Simulation summary

We ran HSE on half-Heusler NiYSb and found that its computed minimum vertical gap between the valence and conduction bands is 1.50 eV.
When Ga2Se2S (Cc) is calculated with r²SCAN, the effective mass of electrons at an angle of 4° to the normal of the ab plane is 0.18 m_0, the electron effective mass at 4° from the a axis is 0.26 m_0 and the electron effective mass along b is 0.31 m_0.
When monoclinic Pb$_3$Sn$_2$ZnTe$_6$ (lead tin zinc telluride) (C2/m, #12) is calculated with MACE-MPA-0 (machine-learned potential), the isotropic shear modulus μ (Hill approximation) is 16.54 GPa, the isotropic Young's modulus in the Voigt–Reuss–Hill (VRH) scheme is 41.33 GPa, the ν$_{VRH}$ is 0.250, the polycrystalline longitudinal sound velocity is 2.637 km/s, the S-wave velocity of the polycrystalline material is 1.523 km/s and the elastic-constant Debye temperature T$_D$ is 157.2 K.
When Ga2Al5As2Sb5 (R3m) is calculated with GGA-PBEsol, the mean atomic volume is 27.3 Å^3/atom.
When heidornite (Na$_2$Ca$_3$B$_5$O$_{18}$S$_2$H$_2$Cl) (at 300 K) is calculated with r²SCAN, the lattice thermal conductivity along the b axis within a single 100 nm grain is 1.2 W/(m·K) and the lattice thermal conductivity along the c axis within a single 100 nm grain is 0.99 W/(m·K).
We ran r²SCAN on tetragonal La$_2$MgPd$_4$Sb$_3$ (lanthanum magnesium palladium antimonide) (P$\bar{4}$m2, #115) and found that its ⟨ε$_2$^inter⟩ (800–2500 nm) is 27.
We ran r²SCAN on hexagonal LaY$_2$Cu$_6$ intermetallic (P6/mmm, #191) and found that its spectral width of the hyperbolic regime is 0.00 eV and its ⟨ε$_2$^inter⟩ (800–2500 nm) is 44.
We ran r²SCAN+U on monoclinic Cs$_2$Pu$_2$O$_7$ (cesium plutonium oxide) (C2/m, #12) and found that its absolute value of the spin moment μ$_S$ at the Pu site (SOC included) is 1.63 μB.
We ran r²SCAN on RaGd2Si3O10 (P21/m) and found that its electric field gradient (EFG) V$_{zz}$ at radium nuclei is 18.7 ×10²¹ V/m², its radium electric field gradient (EFG) asymmetry parameter is 0.45, its electric field gradient (EFG) V$_{zz}$ at gadolinium nuclei is 8.56 ×10²¹ V/m², its gadolinium electric field gradient (EFG) asymmetry parameter is 0.82, its magnitude of the Gd quadrupole coupling constant is 263 MHz and its highest Gd NQR frequency is 146 MHz.
When orthorhombic LiTiO$_5$P is calculated with r²SCAN, the formation energy from the elements is -2.84 eV atom⁻¹.
We ran r²SCAN+rVV10 with HSE06 band edges on F substituting for S (F$_\text{S}$) in cubic Ag$_3$NbS$_4$ (silver niobium sulfide) (P$\bar{4}$3m, #215) and found that its full width at half maximum of the emission band at 300 K for hole capture at charge 0 is 0.35 eV.
When monoclinic LiC$_2$N$_2$Br (C2/m, #12) is calculated with HSE (remark: doubtful), the directionally averaged hole effective mass (harmonic mean) is 2.402 m_0.
When cubic NbKO$_3$ is calculated with r²SCAN, the formation energy from the elements is -2.82 eV atom⁻¹. As measured, NbKO3 (orthorhombic perovskite, Amm2) has a formation enthalpy of -1336 kJ/mol (powder, 298 K, oxide melt solution calorimetry with thermochemical cycle).
We ran r²SCAN on orthorhombic TiPtZn intermetallic (Cmcm, #63) and found that its K$_0$ is 173 GPa.
When monoclinic Na$_3$Mn$_2$HfS$_6$ (sodium manganese hafnium sulfide) (C2/m, #12) is calculated with r²SCAN, the Mn–S nearest-neighbor distance is 2.47 Å, the Hf–S nearest-neighbor distance is 2.53 Å and the Na–S nearest-neighbor distance is 2.82 Å.
When cubic Fe$_2$CoSn intermetallic (F$\bar{4}$3m, #216) is calculated with r²SCAN, the maximum magnetic moment on an individual atom is 2.95 μB, the saturation magnetization is 1.39 T, the Fermi-level spin polarization magnitude is 63 % and the energy of the lowest non-ferromagnetic order relative to the ferromagnetic state is 80 meV per magnetic atom.